First-principles data

Compound & Symmetry & Case & Theory & Coefficient of linear expansion at room temperature averaged over the three principal axes [ppm/°C] & Grüneisen parameter at room temperature & Constant-pressure heat capacity at room temperature [J/(mol K)] & S_298.15 [J/(mol K)] & measured \\
\hline
rock-salt NaF & Fm-3m & at 4.5 GPa & DFT (PBEsol) & 21.66 & 1.430 & 45.22 & 46.24 & NaF (Fm-3m) at ambient pressure: Grüneisen parameter = 1.57 (298.15 K, thermodynamic), heat capacity = 46.8 J/(mol K) (298 K); NaF (cubic, Fm-3m) at ambient pressure: linear thermal expansion coefficient = 33.5 10⁻⁶/K (single crystal); NaF (villiaumite, Fm-3m) at ambient pressure: standard entropy = 51.3 J/(mol K) \\
antifluorite sodium monoxide (Na2O) & - & - & PET-OMAD-S (machine-learned potential) & 25.87 & 1.406 & 69.36 & 76.53 & heat capacity = 68.89 J/(mol K) (298 K), standard entropy = 75.1 J/(mol K) (298 K) \\
CsCl-type HgLu & - & - & PET-OMAD-S (machine-learned potential) & 17.17 & 2.192 & 51.06 & 107.60 & - \\
Ni₃CoSi₈ & Pm3̄m, #221 & - & DFT (PBEsol) & 9.291 & 1.681 & 257.5 & 240.2 & - \\